{"compound": "rhombohedral As12 Ba14 Sn3", "space_group": "R3, #146", "method": "r2SCAN+rVV10", "shear modulus [GPa]": 21.7, "Young modulus [GPa]": 54.2, "ν": 0.25, "mass density [g/cc]": 5.41, "bulk modulus B [GPa]": 35.9, "universal elastic anisotropy index": 0.13}
{"compound": "orthorhombic Ba1 Bi2 Fe3 K1 Mn1 O10", "space_group": "Imm2, #44", "method": "r2SCAN meta-GGA", "V/N [Å³ per atom]": 13.2}
{"compound": "indium monoselenide", "system": "sheet, -0.8% uniaxial strain along the shortest lattice vector", "method": "PBE0@PBE", "ionisation energy [eV]": 6.76}
{"compound": "orthorhombic As11 K3", "space_group": "Pbcn, #60", "method": "r2SCAN+rVV10", "V/N [Å³ per atom]": 30.0, "lab value": "volume = 30.00 Å³/atom (diffraction)"}
{"compound": "wurtzite gallium nitride", "space_group": "P63mc, #186", "system": "Sn dopant on a Ga site (Sn(Ga))", "method": "DD-RSH-CAM", "remark": "further charges may be stable", "transition level ε(+/0) measured from the VBM [eV]": 3.60, "transition level ε(+/0) measured down from the CBM [eV]": 0.03}
{"compound": "tetragonal Hf1 Mo1 Ta1", "space_group": "I4mm, #107", "method": "r2SCAN meta-GGA", "ε1 at 633 nm": 8.6, "absorptive part ε2 of the complex permittivity for 633 nm light": 25}
{"compound": "LaGa3O6", "space_group": "P42/nmc", "system": "no spin", "method": "r2SCAN+U", "mass density [g/cc]": 6.79}
{"compound": "monoclinic hexaindium heptasulfide", "space_group": "P21/m, #11", "system": "at the r2SCAN geometry", "method": "G0W0 and the Wannier-Mott model, for the lowest exciton, which may be dark or indirect", "remark": "with the binding by the Wannier–Mott model", "calculated optical band gap [eV]": 1.03, "lab value": "band gap = 0.93 eV (optical band-edge spectroscopy)"}